crystal & symmetry & case & functional & remark & E_f [eV per atom] & measured \\
\hline
Mg2SeS & P-4m2 & - & r2SCAN & - & -1.5 & - \\
TlBi(CO3)2 & P2_1 & - & rev-vdW-DF2 & - & -1.4 & - \\
HfTiN (23.3% Hf) & Fm-3m & chemically disordered alloy & r2SCAN & - & -1.9 & - \\
PdCuTe2Se2 & P2 & 2 + 2 superlattice & r2SCAN & - & -0.2 & - \\
LaRuPtGa2 & P4/nmm & - & r2SCAN & - & -0.8 & - \\
silver ruthenium sulfide AgRuS3 & Pnma & - & r²SCAN+rVV10 & - & -0.1 & - \\
calcium ruthenium boride CaRu3B2 & P6/mmm & - & SevenNet-l3i5 (machine-learned potential) & - & -0.3 & - \\
tin lead oxide SnPb5O8 & P-1 & - & r²SCAN+rVV10 & - & -1.4 & - \\
Ag2GeTe2O & Cmc21 & - & HSE06 & - & -0.5 & - \\
calcium yttrium oxide CaY2O2 & I4/mmm & - & LDA & doubtful: it includes the strain energy of another functional's geometry & -2.5 & - \\
Tl2SiS3 & P-1 & - & optB86b-vdW & - & -0.6 & - \\
Cu3B7O13I & F-43c & - & r2SCAN & - & -2.1 & - \\
potassium zinc phosphide KZnP & P-6m2 & - & RPA@r²SCAN & - & -0.6 & - \\
Fe5Rh3 & Im-3m & - & PBEsol & - & 0.0 & - \\
Au2Ga2S3Se & C2 & - & PET-OMAD-S (machine-learned potential) & - & -0.4 & - \\
MgAs2 & Pna21 & - & r2SCAN & - & -0.4 & - \\
iron niobium fluoride FeNbF6 & Fm-3m & magnetic ordering: ferromagnetic & PBEsol & - & -2.6 & - \\
V2CN & Amm2 & - & PBEsol & - & -0.6 & - \\
cesium gallium arsenide Cs5GaAs2 & R-3m & - & r²SCAN+rVV10 & - & -0.4 & - \\
YCuAsO & P4/nmm & - & r2SCAN & - & -1.9 & - \\
alpha-Mg3Bi2 & - & - & r2SCAN & - & -0.3 & formation enthalpy = -150 kJ/mol (298 K, thermochemical tables) \\
C12H18Br4 & Cc & - & r²SCAN+rVV10 & - & -0.1 & - \\
barium calcium magnesium arsenide BaCaMgAs2 & Cmc2_1 & - & r²SCAN+rVV10 & - & -1.3 & - \\
barium indium antimonide Ba5In4Sb6 & Pmmn & - & r²SCAN+rVV10 & - & -1.0 & - \\
Y5Bi3S & P63/mcm & - & r²SCAN+rVV10 & - & -1.3 & - \\
ScTeCl & Pmmn & - & optPBE-vdW & - & -1.7 & - \\
KCO3 & R-3c & - & MS2 & - & -1.4 & - \\
La2TbTiO6 & Cmc21 & - & r²SCAN+U & - & -3.6 & - \\
titanium vanadium tungsten nitride TiVW2N2 & Imm2 & - & LDA & - & -0.9 & - \\
hafnium molybdenum nitride HfMoN & P4/nmm & - & r2SCAN & - & -1.3 & - \\
platinum aluminum silicide Pt5AlSi & P4/mmm & - & r2SCAN & - & -0.7 & - \\
cesium neptunium zirconium selenide Cs3Np2ZrSe6 & C2/m & - & r²SCAN+rVV10 & - & -1.7 & - \\